Calculated properties

Calculations on HgGeTe$_5$ (I$\bar{4}$, No. 82) with r2SCAN+rVV10 yield a ΔH$_f$ of -0.04 eV/atom.
With DFT-r2SCAN, we obtain for Mn$_4$V$_3$Sb (Im$\bar{3}$m, No. 229) a max. atomic moment of 3.43 μB, a magnetic polarization J of 0.58 T and an unsigned degree of spin polarisation at E$_F$ of 91 %.
With DFT-r2SCAN, we obtain for PaNbN2 (R-3m) a ΔH$_f$ of -1.48 eV/atom.
With rSCAN, we obtain for γ-CuI (F$\bar{4}$3m, No. 216) (+2% biaxial strain parallel to (111), zero out-of-plane strain) a CBM effective mass of 0.18 m_e. As measured, unstrained CuI (F-43m) has an electron mass of 0.3 m_e (from emission band temperature shift, exciton-electron collision emission).
Calculations on NaSi$_2$BO$_6$ (P4$_3$2$_1$2, No. 96) with DFT-r2SCAN (remark: without LO-TO splitting) yield a top zone-centre optical mode of 1218 1/cm.
Calculations on NiMnN (P4/mmm) with PBEsol, at 300 K with vibrations yield an atomic volume at room temperature with phonon contributions (PBEsol) of 9.60 Å³/atom.
With DFT-r2SCAN, we obtain for La2Sn2O7 (Fd-3m) a ΔH$_f$ of -2.81 eV/atom. Experimentally, it has a formation enthalpy of -3091 kJ/mol (drop solution calorimetry with the oxides' enthalpies).
With r2SCAN+U, we obtain for Co$_3$OCl$_4$ (I2$_1$2$_1$2$_1$, No. 24) a ΔH$_f$ of -1.04 eV/atom.
With PET-OMAD-S (machine-learned potential), we obtain for K2PdC2 (P-3m1) a bulk elastic modulus of 36 GPa.
Calculations on tetragonal SrHfO3 (I4/mcm) (+4.5% biaxial strain in the (001) plane, other dimensions held) with HSE06@PBE yield a calculated minimum direct band gap of 5.581 eV. Experimentally, SrHfO3 (Pnma) has a band gap of 6.1 eV (film, spectroscopic ellipsometry).
Calculations on BeCu$_2$Mg$_2$Si (Cmcm, No. 63) with DFT-r2SCAN yield a D$_{calc}$ of 4.39 g/cm³, a formation energy with respect to competing phases of 36 meV atom⁻¹, a cohesive energy of 3.45 eV/atom and a N(E$_F$) of 0.14 per eV per atom.
With DFT-PBEsol, we obtain for B1 BaO a cell parameter a of 5.511 Å, a D$_{calc}$ of 6.084 g/cm³, an avg. NN distance r$_{NN}$ of 2.756 Å and an average distance between O and its 6 nearest neighbours of 2.756 Å. When it is measured, a = 5.52 Å (sodium chloride structure, 298 K) and the density is 5.992 g/cm³ (rock salt, 298 K, X-ray density).
Calculations on PtBiS (P2$_1$3, No. 198) with PBEsol with the coupling to phonons yield a Sommerfeld constant γ of 5.65 mJ/(mol K²).
With DFT-r2SCAN, we obtain for AlFe$_5$Si$_4$ (P2$_1$2$_1$2$_1$, No. 19) a ΔH$_f$ of -0.26 eV/atom.
With PBE+D3, we obtain for B1 LiBr a direction-averaged hole mass m$_h$ (harmonic mean) of 1.039 m_e.
Calculations on BiAu3I6 (C2/m) with r2SCAN+rVV10 yield a D$_{calc}$ of 7.07 g/cm³ and a cohesive energy of 2.38 eV/atom.
With DFT-r2SCAN, we obtain for Re$_2$LaSi$_2$C (P4/mmm, No. 123) (without spin polarization) a bulk elastic modulus of 199 GPa.
With LAK, we obtain for ScMg2CSb (P4/mmm) a D$_{calc}$ of 4.23 g/cm³ and a N(E$_F$) of 0.10 per eV per atom.
With DFT-r2SCAN, we obtain for AlPdMgLi (F$\bar{4}$3m, No. 216) a volume of 15.2 Å³/atom.
Calculations on Al$_2$CaBa$_2$Si$_2$ (Immm, No. 71) with DFT-PBE yield a volume of 29.1 Å³/atom.
Calculations on KBF$_4$ (F$\bar{4}$3m, No. 216) with DFT-PBE yield a volume of 32.5 Å³/atom. Experimentally, KBF4 (Pnma) has a volume of 11.61 Å³/atom (diffraction).
Calculations on GaMgLi (P$\bar{6}$2m, No. 189) (wavelength: 350, thickness: 10) with PBEsol, from the optical spectrum yield a free-carrier plasma energy of 4.94 eV.
With r2SCAN+rVV10, under hydrostatic pressure, we obtain for AuCuI$_2$ (Cmme, No. 67) a hydrostatic bulk modulus of 19 GPa.
Calculations on GaHgNa$_2$ (F$\bar{4}$3m, No. 216) with DFT-r2SCAN yield a volume of 21.6 Å³/atom.
Calculations on TaRb$_3$Te$_4$ (I$\bar{4}$3m, No. 217) (without spin polarization) with DFT-PBE yield a D$_{calc}$ of 4.37 g/cm³ and a cohesive energy of 3.30 eV/atom.
With DFT-r2SCAN, we obtain for FeMgLiH$_7$ (Pmn2$_1$, No. 31) a volume of 6.9 Å³/atom.
Calculations on ZnGeO$_2$ (P4/nmm, No. 129) with HSEsol yield a calculated energy band gap of 2.43 eV.
Calculations on PtZnO$_3$ (R$\bar{3}$, No. 148) with r2SCAN, with polar phonons by Feynman's polaron yield a Fröhlich polaron mass for electrons of 1.569 m_e and a large-polaron mass m$_{pol}$ (holes) of 2.224 m_e.
Calculations on AlGa$_2$BAs$_4$ (P3m1, No. 156) with DFT-PBEsol yield a volume of 20.4 Å³/atom.
With r2SCAN+rVV10, we obtain for Mn2PtTe3I2 (P-3m1) (remark: the magnetic order is undecided) a max. atomic moment of 4.55 μB, a magnetic polarization J of 0.00 T and a min(E$_{non}$-FM) − E$_{FM}$ of -167 meV per magnetic atom.
Calculations on half-Heusler FeTaSb (F$\bar{4}$3m, No. 216) with TPSS yield a volume of 17.2 Å³/atom.
With DFT-PBEsol, we obtain for AlPt (R$\bar{3}$m, No. 166) a lowest q = 0 optical phonon frequency ν$_{opt}$ (minus sign if imaginary) of 165.8 1/cm, a phonon resistivity ρ$_{ph}$ perpendicular to c at room temperature of 6.703 uOhm cm, a phonon-induced electrical resistivity in the c direction at room temperature of 3.441 uOhm cm, an electron-phonon coupling constant λ of 0.240 and a mean free path of electrons at room temperature of 22.58 nm. Measurements on AlPt (cubic chiral B20 (FeSi type), P213) find a resistivity of 51 μΩ cm (single crystal, 300 K, electrical transport).